## TaTi2S2Se4 [Cm], -1.5% biaxial strain in the (001) plane
BEEF-vdW results
density of states within about 0.2 eV of the Fermi level: 0.434 states/eV per atom

## trigonal Fe2Co [#164], ε_biax = +2.4% in the (0001) plane
DFT-PBEsol results
volume: 11.4 Å³ per atom

## Ba3Bi2F [Cmcm]
r2SCAN+rVV10 results
mean Bader basin volume (Ba): 29.5 Å³
mean Bader basin volume (Bi): 54.4 Å³
mean Bader basin volume (F): 16.4 Å³

## non-crystalline Si0.63Y0.37O1.06N0.5
r2SCAN+rVV10 results
remark: a learned potential made the glass
density: 3.781 g/cm³
Young's modulus: 117.298 GPa
mean coordination of the cations: 4.897
mean bond length: 2.004 Å
formation energy: -2.672 eV/atom

## monoclinic K(HF)(H2PO4) [#14]
r2SCAN shifted to the HSE06 gap results
refractive index at 589 nm (at 51° from a): 1.44
refractive index at 589 nm (along b): 1.47
refractive index at 589 nm (at 25° from c): 1.51

## C14H10O4N2 [P-1]
r2SCAN+rVV10 results
volume: 9.2 Å³ per atom
experimental value: volume 9.64 Å³/atom (180 K, diffraction)

## tetragonal WSi2(001)/tetragonal HgCdTe2(001) [zincblende (100)] junction
r2SCAN+rVV10 results
remark: this method failed a lab check: work of separation
work of separation: 0.88 J/m²

## monoclinic ordered Ba0.5Sr0.5BiO3 [#4], p-type transport
HSE06+SOC results
highest power factor over relaxation time (300 K): 19 ×10¹⁰ W/(m K² s)
highest power factor over relaxation time (600 K): 45 ×10¹⁰ W/(m K² s)
highest power factor over relaxation time (900 K): 62 ×10¹⁰ W/(m K² s)

## K2SrPaSe4 [P2/m]
r2SCAN+rVV10 results
energy above hull: 9 meV/atom
cohesive energy: 4.52 eV/atom
density: 4.76 g/cm³
formation energy with spin-orbit coupling: -1.832 eV/atom

## rhombohedral ScTi2N2 (01-18) [#166]
r2SCAN+rVV10 results
work function: 3.00 eV

## cubic NpIn3 [#221]
DFT (r2SCAN) results
net moment: 0.00 μB per atom

## monoclinic As2Te3(001)/tetragonal PdSe(100) junction
r2SCAN+rVV10 results
work of separation: 0.72 J/m²
shortest distance across: 2.37 Å
interface dipole: -0.85 eV

## Y4IrAg [F-43m]
DFT (r2SCAN) results
states at the Fermi level: 0.96 per eV per atom

## monoclinic BiIn2GaS6 [#11]
r2SCAN shifted to the HSE06 gap+SOC results
refractive index at 589 nm (at 4° from c): 2.97
refractive index at 589 nm (nearly perpendicular to the bc plane): 3.02
refractive index at 589 nm (along b): 3.12

## Ge5Te4S [Imm2]
r2SCAN+SOC results
remark: The undoped crystal's own electrons and holes change the coefficient by 10 μV/K or more up to 10¹⁹ per cm³ at 600 K and up to 10¹⁹ at 900 K, and the second set's often at heavier doping and lower temperature too. Those values hang on the gap, and on giving electrons and holes the same relaxation time. r2SCAN usually makes a gap too narrow. HSE06 gives these bands a gap of 0.47 eV
undoped conductivity over relaxation time (c, 300 K): 0.011 ×10¹⁸ per Ω m s
undoped conductivity over relaxation time (c, 600 K): 0.43 ×10¹⁸ per Ω m s
undoped conductivity over relaxation time (c, 900 K): 1.9 ×10¹⁸ per Ω m s

## Na3RhF6 [Fm-3m]
r2SCAN+rVV10 results
density: 3.51 g/cm³
energy above competing phases: 113 meV/atom
cohesive energy: 3.94 eV/atom